delafossite CuGaO2 (R-3m): calculated and measured properties

Band gap
- calculated, DFT-PBE: 0.76 eV
- calculated, GW (G₀W₀@PBE): 2.13 eV
- calculated, DFT-HSE06: 2.44 eV
- calculated, mBJ: 1.34 eV
- calculated, PBE0: 3.15 eV
- calculated, SOGGA11: 0.88 eV
- calculated, DFT (LDA): 0.97 eV
- calculated, LDA (VWN): 0.96 eV
- calculated, GW (G₀W₀@HSE06): 2.86 eV
- calculated, DFT-PBEsol: 0.93 eV
- calculated, PBEsol+D3: 0.92 eV
- calculated, GW (G₀W₀@PBEsol): 2.15 eV
- calculated, rVV10: 0.66 eV
- calculated, DFT-r2SCAN: 1.30 eV
- expt.: 2.55 eV (powder, optical absorption)

Entropy at 300 K
- calculated, DFT-r2SCAN: 80.52 J/(K mol CuGaO2)
- calculated, PET-OMAD-S (machine-learned potential): 85.8 J/(K mol CuGaO2)
- calculated, DFT-PBEsol: 83.2 J/(K mol CuGaO2)
- expt.: 83.3 J/(mol K) (standard entropy, 298 K)